Calculated properties

compound  symmetry  system  expt.  theory  remark  result
Ge2 Hf2 Zr1  P4/mbm, tetragonal  (100) face  -  r²SCAN  -  work function φ 3.67 eV
H$_{2}$BOF$_{3}$·H$_{2}$O  P2$_{1}$/c, monoclinic  -  -  r²SCAN+rVV10  -  effective mass of electrons 0.58 mₑ
Au3 In1 Sb2  I4/mmm, tetragonal  -  -  DFT-LDA  -  average DOS within approximately ±0.2 eV of the Fermi level 0.422 states/eV per atom
BaYbI4  P2/m  -  -  r²SCAN+rVV10  -  ΔE$_{hull}$ 74 meV per atom; cohesive energy per atom 3.56 eV atom⁻¹; mass per unit volume 4.98 g cm⁻³; DFT+SOC formation energy -1.809 eV atom⁻¹
Ga2 O6 Sr3  I4/mmm, tetragonal  -  -  vdW-DF  -  calculated bandgap 0.91 eV
Sc2Co2Sn  C2/c  -  -  r²SCAN  -  nearest-neighbour Co–Co distance 2.17 Å; NN Co–Sn separation 2.59 Å; NN Sc–Co separation 2.76 Å
dihafnium nitride  R$\bar{3}$m, rhombohedral  -  -  r²SCAN  -  Re(ε) at 633 nm -0.63; imaginary part of the relative permittivity at 633 nm 20
pyrochlore Mn$_{2}$In$_{2}$O$_{7}$  -  -  -  HSE  -  ion-clamped dielectric constant 6.44; index of refraction (n) 2.54; double refraction 0.000; reflectance in the transparent region below the gap 0.189; electronic part of the polarisability (α$_{el}$) 17.7 Å³ per formula unit
InGaZnO4  R3m  +0.75% uniaxial strain along [1-100]  unstrained InGaZnO4 (R-3m): band gap = 3.27 eV (powder, optical gap)  mBJ  -  calculated minimum direct band gap 2.902 eV
Br6 Mg2 Sn1  P$\bar{3}$1m, trigonal  -  -  r²SCAN+rVV10  -  E$_{exfol}$ 10.7 meV Å⁻²; E$_{exfoliation}$ 49 meV per atom; exfoliation energy from a more stable stacking 11.3 meV Å⁻²
Co2 La7 Sn3  Cmmm, orthorhombic  -  -  r²SCAN  -  unscreened Drude plasma energy 2.33 eV; smallest principal Drude plasma energy ħω_p 1.01 eV; lowest-energy plasmon 11.90 eV; α$_{s}$ (opaque sample) 45 %; luminous transmittance of a 10 nm thick film 24 %; bandwidth of hyperbolic dispersion 0.00 eV
Bi1 Ca1 La1 O6 Sr1  P$\bar{4}$n2, tetragonal  -  -  r²SCAN shifted to the HSE06 gap  -  n$_{o}$(589 nm) 2.02; refractive index along the c axis at 589 nm 2.08
Ag1 Cd2 In1 S4  Cm, monoclinic  -  -  r²SCAN+rVV10  -  formation enthalpy -0.65 eV atom⁻¹
La3Ru2Pd  P4/mmm  -  -  r²SCAN  -  Re(ε) at 633 nm 1.3; imaginary part of the relative permittivity at 633 nm 22
InAl3P2Sb2  Cm  +2.25% shear strain between [010] and [001]  -  DFT-LDA  -  lowest Γ-point phonon frequency excluding acoustic modes (imaginary reported as negative) 44.67 1/cm
TbAuGe  P63mc  (0001) surface, ending in Au over Ge and, on the other side, ending in Tb over Ge  -  r²SCAN  -  average surface energy of the two slab faces 1.41 J/m²; average of the principal surface stresses (mean of both faces, tension positive) 0.8 N/m
C12H18Cd3N12O2S4  P-1  -  -  r²SCAN+rVV10  -  effective mass of electrons 2.30 mₑ
Zr6FeGe2  P-62m  -  -  r²SCAN  -  Zr-4d N(E$_{F}$) per eV per Zr atom 0.94; Fe-3d N(E$_{F}$) per eV per Fe atom 0.73; Ge-4s N(E$_{F}$) per eV per Ge atom 0.011; Ge-4p N(E$_{F}$) per eV per Ge atom 0.14
Mo1 Rh6 Ta1  P4/mmm, tetragonal  -  -  r²SCAN  -  volume 14.2 Å³/atom
GaPO4  P21  -  -  r²SCAN  -  electric field gradient V$_{zz}$ at Ga -1.12 ×10²¹ V/m²; η of the EFG at Ga 0.99; Ga quadrupolar coupling magnitude 4.63 MHz; highest nuclear quadrupole resonance frequency of gallium 2.67 MHz; electric field gradient V$_{zz}$ at P 0.38 ×10²¹ V/m²; η of the EFG at P 0.21
ordered Ga$_{0.5}$Al$_{0.5}$N  P3m1, trigonal  P3m1 order with 25% unlike pairs  -  DFT-LDA  doubtful: it includes the strain energy of another functional's geometry  formation enthalpy -1.29 eV atom⁻¹
ZnV2O6  Amm2  -1% biaxial strain in the (001) plane  -  GGA-PBEsol  -  total energy per atom referenced to zero strain 1.455 meV per atom; average in-plane stress (tensile positive) -1.575 GPa
Nb2Te4O13  Pc  -  -  at 0 K, r²SCAN  -  largest linear electro-optic coefficient at constant strain 3.49 pm/V; highest ratio of constant-strain n³r to relative permittivity along the field 1.67 pm/V; maximum clamped electro-optic figure of merit n³r 35.5 pm/V
Fe2 Li2 Np1 O6  C2/m, monoclinic  -  -  r²SCAN+U  -  net spin moment 0.00 μB/atom
Li1 N5 Ta3 Ti1  C2/m, monoclinic  -  -  r²SCAN  -  volume 10.0 Å³/atom
Ca4 Ga1 Sb1  P4/mmm, tetragonal  -  -  HSE  -  calculated bandgap 0.00 eV
O6 Sm3 Tm1  Ia$\bar{3}$, cubic  -  -  HSE  4f moments left out  net spin moment 0.00 μB/atom
Ca2 La1 Nb1 O6  Pc, monoclinic  -  -  r²SCAN  -  elastic modulus c$_{11}$ 230 GPa; elastic modulus c$_{12}$ 112 GPa; elastic modulus c$_{13}$ 90.1 GPa; elastic modulus c$_{22}$ 232 GPa; elastic modulus c$_{23}$ 86.4 GPa; elastic modulus c$_{33}$ 212 GPa
R-3m KLaS2(0001) on P4/n SrBr2(110)  -  -  -  r²SCAN+rVV10  -  work of separation 0.607 J/m²; d$_{min}$ (film–substrate) 2.90 Å; interfacial dipole energy -2.81 eV
platinum diarsenide  Pnnm, orthorhombic  -  -  r²SCAN  -  unscreened Drude plasma energy 2.19 eV; smallest principal Drude plasma energy ħω_p 2.11 eV; lowest-energy plasmon 20.56 eV; interband absorption edge 0.64 eV; α$_{s}$ (opaque sample) 51 %; luminous transmittance of a 10 nm thick film 17 %
Ni6FeCo5  Immm  -  -  MACE-MPA-0 (machine-learned potential)  -  lowest Γ-point phonon frequency excluding acoustic modes (imaginary reported as negative) -120.1 1/cm
quadruple perovskite Mn<sub>4</sub>Cu<sub>3</sub>PrO<sub>12</sub>  -  -  -  r²SCAN+U  -  ε$_{2}$^inter(0.5 eV) 4.7; ε$_{2}$^inter(0.75 eV) 2.0; ε$_{2}$^inter(1 eV) 1.5; ε$_{2}$^inter(1.25 eV) 1.4; ε$_{2}$^inter(1.5 eV) 3.5; ε$_{2}$^inter(2 eV) 3.1